Calculated properties

* Ca3Cl8In2 in No. 12: a hybrid's calculation of manganese's light (HSE06 ΔSCF on r2SCAN+U's structure, scaled to measurement) Mn²⁺ emission energy 1.954 eV